Experimental results

In the laboratory, CaNi5 (CaCu5 type, P6/mmm, Z = 1, standard hexagonal setting; source lists sixfold axis as a) shows a unit-cell volume of 83.8 Å³. According to lab measurements, Fe2SiO4 (olivine, Pnma, 28 atoms per cell, 10 K, Pbnm setting, neutron powder diffraction) has a unit-cell volume of 306.1 Å³. According to lab measurements, Cs2InAgCl6 (Fm-3m, 40 atoms per cell, 213 K, diffraction) has a unit-cell volume of 1147 Å³. In the laboratory, Sr2Bi2O5 (Pnma, 36 atoms per cell, XRD) shows a unit-cell volume of 674.9 Å³. In the laboratory, TiFeSi (Ima2, 36 atoms per cell, diffraction) shows a unit-cell volume of 476.4 Å³. According to lab measurements, Sr4In2N (tetragonal, I41/amd, 28 atoms per cell) has a unit-cell volume of 842.1 Å³. According to lab measurements, CoH12C4S2N2O6 (P21/c, Z = 2, 293 K, diffraction) has a unit-cell volume of 495 Å³. In the laboratory, CuInS2 (chalcopyrite, I-42d, 16 atoms per cell, 300 K) shows a unit-cell volume of 340.7 Å³.